Simulation summary

Crystal & Symmetry & System & Theory & Theoretical band gap [eV] & experimental value \\
\hline
ordered Hf$_{0.5}$Ti$_{0.5}$Te$_2$ & I-4m2, No. 119 & - & LDA & 0.0 & - \\
InAuCu$_2$ & P4/mmm, No. 123 & - & AM05 & 0.0 & - \\
NiBiO$_3$ & P2$_1$/c, No. 14 & - & r2SCAN & 0.0 & NiBiO3 (triclinic distorted perovskite, P-1): band gap 1.1 eV (powder, soft X-ray emission and absorption) \\
ZnAg$_2$SiS$_4$ & Pc, No. 7 & - & r²SCANh & 2.9 & optical gap 3.28 eV \\
YLa$_5$Ca$_2$ & I4/mmm, No. 139 & - & r2SCAN & 0.0 & - \\
TaCoCu2Al4 & P4/mmm & - & PBEsol & 0.0 & - \\
Na3AsS4 & Pmn21 & - & r²SCANh+SOC & 3.4 & - \\
AlIn$_2$P$_2$As & P3m1, No. 156 & (0001) biaxial strain, ε = -3% & LDA & 0.8 & - \\
C6H8N2O2 & P21/c & at 4 GPa & DD-RSH-CAM & 4.2 & - \\
MnZnTe$_2$ & P-4m2, No. 115 & - & HSE06 & 2.6 & MnZnTe2 (alloy, F-43m): optical gap 2.0 eV (UV-vis-NIR absorption edge) \\
Zn$_2$MgS$_3$ & Cmc2$_1$, No. 36 & - & GW (G0W0 from PBE) & 3.9 & - \\
Li3BrICl & Cc & - & HSE06 & 5.5 & - \\
1T-SiTe$_2$ & P-3m1, No. 164 & -2% axial strain in the [11-20] direction & HSE06+D3(BJ) & 0.0 & - \\
α-GeTe & R3m, No. 160 & - & HSE06 & 0.7 & optical gap 0.8 eV (crystalline, approximate absorption edge, probably Burstein-shifted above the true gap) \\
Zr$_2$Te$_3$ & C2/c, No. 15 & - & HSE06 & 0.0 & - \\
CaAl$_3$B$_4$O$_{12}$ & R32, No. 155 & - & r2SCAN & 0.1 & - \\